Calculated properties

- Mn6OsIr6 in I4/mmm: r2SCAN formation energy -0.37 eV/atom
- Pt3Al5Si in Imm2: r2SCAN width of the clear window above the lowest plasmon 0.00 eV, width of the hyperbolic range of photon energy 0.00 eV, chroma C* 40, lightness L* 91, redness a* -9, yellowness b* 39
- InSe in R3m, sheet, 1 layer: PBE+D3(BJ) cleavage energy 0.31 J/m2
- NbMoS2Se2 in P-6m2, neutral S_Se, 24-atom cell: GFN1-xTB (tight binding) (remark: doubtful: it relaxed to a cell whose proportions differ from the given one's by over 8%) density of states within about 0.4 eV of the Fermi level 0.637 states/eV per atom
- AlVC2 in R-3m: PBEsol volume 9.1 Å³/atom
- KMgSb in P4/nmm: PBEsol shear modulus (Hill average) 15.28 GPa, Young's modulus (Hill average) 37.91 GPa, elastic constant C11 56.13 GPa, elastic constant C12 7.71 GPa, elastic constant C13 14.14 GPa, elastic constant C33 37.00 GPa
- K2YInCl6 in Fm-3m: HSE06 computed band gap 3.50 eV
- KCrSbO6 in P2/c: r2SCAN formation energy -1.77 eV/atom
- Fe2ZrBr10 in C2/m: r²SCAN+rVV10 magnetic moment 0.00 μB/atom
- Na3Li4Cu2Cl11 in P-1: r2SCAN density 2.36 g/cm³, energy above competing phases 46 meV/atom, cohesive energy 3.22 eV/atom
- InAl3AsSb3 in Cm: HSE06@PBE computed smallest direct gap 0.907 eV
- NaNbTe2 in P63/mmc: r²SCAN+rVV10 with independent particles and G0W0's gap, at 1064 nm birefringence at 1064 nm, if that lies below the direct gap 1.993, refractive index at 1064 nm, if that lies below the direct gap 4.62
- MnSnO3 in R3c: r²SCAN+rVV10 largest atomic moment 4.09 μB, magnetisation 0.00 T, lead of parallel spins over the best other order -33 meV per magnetic atom
- sodium hydrosulfide (NaHS) in R3m: r²SCAN with independent particles and r²SCAN's gap, at long wavelengths long-wave birefringence by independent particles 0.014, long-wave refractive index by independent particles 1.84
- aluminum nitride (AlN) in Fm-3m: HSE06 volume 8.2 Å³/atom [observed: AlN (P63mc): volume 10.43 Å³/atom (diffraction)]
- SrCaSi4 in P-3m1: r2SCAN volume 22.4 Å³/atom